NaYCl4 [P2/c] | r2SCAN+rVV10 | magnetic moment: 0.00 μB per atom
CaFeOSe [Cmc2_1] | DFT (r2SCAN) | formation energy: -1.83 eV per atom
perovskite NaMoO3 | r2SCAN+rVV10 (remark: the magnetic order is undecided) | largest site-resolved magnetic moment: 0.09 μ_B | saturation magnetisation μ_0M_s: 0.03 T | absolute spin polarisation at the Fermi level: 4 % | E(lowest non-FM order) − E(FM): 1 meV per magnetic atom
RhSb [Pnma] | DFT (PBE) | theoretical density: 9.82 g/cm3 | signed distance to the hull of all other phases (positive above): -71 meV/atom | cohesive energy (E_coh): 4.68 eV per atom | density of states at the Fermi level: 0.42 per eV per atom [expt.: density = 10.27 g/cm³ (MnP type, bracketed value, consistent with X-ray cell)]
ordered Sc0.5Ga0.5N [R-3m] | GW (G0W0 from PBE) | calculated minimum direct energy gap: 4.021 eV
CuAuSe4 [P2_1/m] | hybrid DFT (HSE06) | calculated bandgap energy: 0.48 eV [expt.: optical gap = 0.52 eV (roughly, at room temperature, by diffuse reflectance)]
Ag2CuO2 [Immm] | DFT (r2SCAN) | mean atomic volume: 12.9 Å3/atom
Cu3Au-type Ni3Sn | DFT (r2SCAN) | formation energy: -0.13 eV per atom [expt.: Ni3Sn (LT, P63/mmc): formation enthalpy = -99.6 kJ/mol (298 K, nominal composition Ni0.74Sn0.26, tin solution calorimetry)]